Calculated properties

When CaAg2Zn in Pnma is calculated with r2SCAN, the E above hull is 1 meV per atom, the atomization energy per atom is 2.58 eV per atom, the N(E_F) is 0.43 per eV per atom, the unrenormalised electronic heat capacity coefficient is 4.08 mJ/(mol K²) and the calculated density is 6.52 g/cc.

We ran r2SCAN on Ba3In2Ge4 in C2/m and found that its E above hull is 52 meV per atom, its atomization energy per atom is 3.52 eV per atom, its N(E_F) is 0.44 per eV per atom, its unrenormalised electronic heat capacity coefficient is 9.27 mJ/(mol K²) and its calculated density is 5.65 g/cc.

We ran r2SCAN on UMnAl2 in Cmcm and found that its E above hull is 0.0 meV per atom, its atomization energy per atom is 4.25 eV per atom, its N(E_F) is 0.87 per eV per atom, its unrenormalised electronic heat capacity coefficient is 8.20 mJ/(mol K²), its calculated density is 8.37 g/cc and its heat of formation with spin-orbit effects included is -0.287 eV per atom.

When La3Pt4 in R-3 is calculated with r2SCAN, the E above hull is 0.0 meV per atom, the atomization energy per atom is 6.16 eV per atom, the N(E_F) is 0.46 per eV per atom, the unrenormalised electronic heat capacity coefficient is 7.63 mJ/(mol K²), the calculated density is 12.17 g/cc and the heat of formation with spin-orbit effects included is -1.173 eV per atom. In the lab, La3Pt4 (R-3) shows a Sommerfeld coefficient of 15.47 mJ/(mol K²) (with under 20% LaPt₂ impurity, up to 2 K, by relaxation calorimetry, on a polycrystal).

We ran r2SCAN on Zn in P63/mmc and found that its E above hull is 9 meV per atom, its atomization energy per atom is 1.46 eV per atom, its N(E_F) is 0.19 per eV per atom, its unrenormalised electronic heat capacity coefficient is 0.45 mJ/(mol K²) and its calculated density is 7.40 g/cc. In the lab, Zn (hexagonal, P63/mmc) shows a Sommerfeld coefficient of 0.63 mJ/(mol K²) and a density of 7.133 g/cm³ (293 K). In the lab, Zn (phase not stated) shows a cohesive energy of 31.4 kcal/mol (latent heat of vaporization).

We ran r2SCAN on Zr2PdPtCu2Al2 in P-4m2 and found that its E above hull is 51 meV per atom, its atomization energy per atom is 5.23 eV per atom, its N(E_F) is 0.37 per eV per atom, its unrenormalised electronic heat capacity coefficient is 7.04 mJ/(mol K²), its calculated density is 8.70 g/cc and its heat of formation with spin-orbit effects included is -0.706 eV per atom.

When AgCuPSe4 in I-4 is calculated with r²SCAN+rVV10, the E above hull is 45 meV per atom, the atomization energy per atom is 3.20 eV per atom, the N(E_F) is 0.88 per eV per atom, the unrenormalised electronic heat capacity coefficient is 14.49 mJ/(mol K²) and the calculated density is 5.06 g/cc.

When Ca2Ni7GaP3 in I-4m2 is calculated with r2SCAN, the E above hull is 4 meV per atom, the atomization energy per atom is 4.54 eV per atom, the N(E_F) is 0.47 per eV per atom, the unrenormalised electronic heat capacity coefficient is 14.4 mJ/(mol K²) and the calculated density is 6.08 g/cc.

When Ti2IrPd in P4/mmm is calculated with r2SCAN, the E above hull is 17 meV per atom, the atomization energy per atom is 5.91 eV per atom, the N(E_F) is 0.70 per eV per atom, the unrenormalised electronic heat capacity coefficient is 6.56 mJ/(mol K²), the calculated density is 10.77 g/cc and the heat of formation with spin-orbit effects included is -0.755 eV per atom.

When indium monobismuthide (InBi) in P63/m is calculated with r²SCAN+rVV10, the E above hull is 133 meV per atom, the atomization energy per atom is 2.50 eV per atom, the N(E_F) is 0.52 per eV per atom, the unrenormalised electronic heat capacity coefficient is 2.46 mJ/(mol K²), the calculated density is 8.54 g/cc and the heat of formation with spin-orbit effects included is 0.088 eV per atom.

When CaNi2Al2 in P4/nmm is calculated with r2SCAN, the E above hull is 128 meV per atom, the atomization energy per atom is 4.13 eV per atom, the N(E_F) is 0.56 per eV per atom, the unrenormalised electronic heat capacity coefficient is 6.60 mJ/(mol K²) and the calculated density is 4.21 g/cc.

We ran r2SCAN on SrCu4Al8 in I4/mmm and found that its E above hull is 31 meV per atom, its atomization energy per atom is 3.81 eV per atom, its N(E_F) is 0.21 per eV per atom, its unrenormalised electronic heat capacity coefficient is 6.4 mJ/(mol K²) and its calculated density is 4.59 g/cc.

When La2CuZn7 in P-4m2 is calculated with r2SCAN, the E above hull is 30 meV per atom, the atomization energy per atom is 2.53 eV per atom, the N(E_F) is 0.59 per eV per atom, the unrenormalised electronic heat capacity coefficient is 13.8 mJ/(mol K²) and the calculated density is 6.97 g/cc.

When NaTl3U2S6 in C2/m is calculated with r²SCAN+rVV10, the E above hull is 38 meV per atom, the atomization energy per atom is 4.47 eV per atom, the N(E_F) is 0.33 per eV per atom, the unrenormalised electronic heat capacity coefficient is 9.2 mJ/(mol K²), the calculated density is 6.88 g/cc and the heat of formation with spin-orbit effects included is -1.216 eV per atom.

We ran r2SCAN on Y2PdGeSi in C2/m and found that its E above hull is 0.0 meV per atom, its atomization energy per atom is 5.20 eV per atom, its N(E_F) is 0.37 per eV per atom, its unrenormalised electronic heat capacity coefficient is 4.35 mJ/(mol K²) and its calculated density is 6.29 g/cc.

When BaAuAl2 in R-3m is calculated with r2SCAN, the E above hull is 53 meV per atom, the atomization energy per atom is 3.68 eV per atom, the N(E_F) is 0.43 per eV per atom, the unrenormalised electronic heat capacity coefficient is 4.04 mJ/(mol K²), the calculated density is 6.17 g/cc and the heat of formation with spin-orbit effects included is -0.544 eV per atom.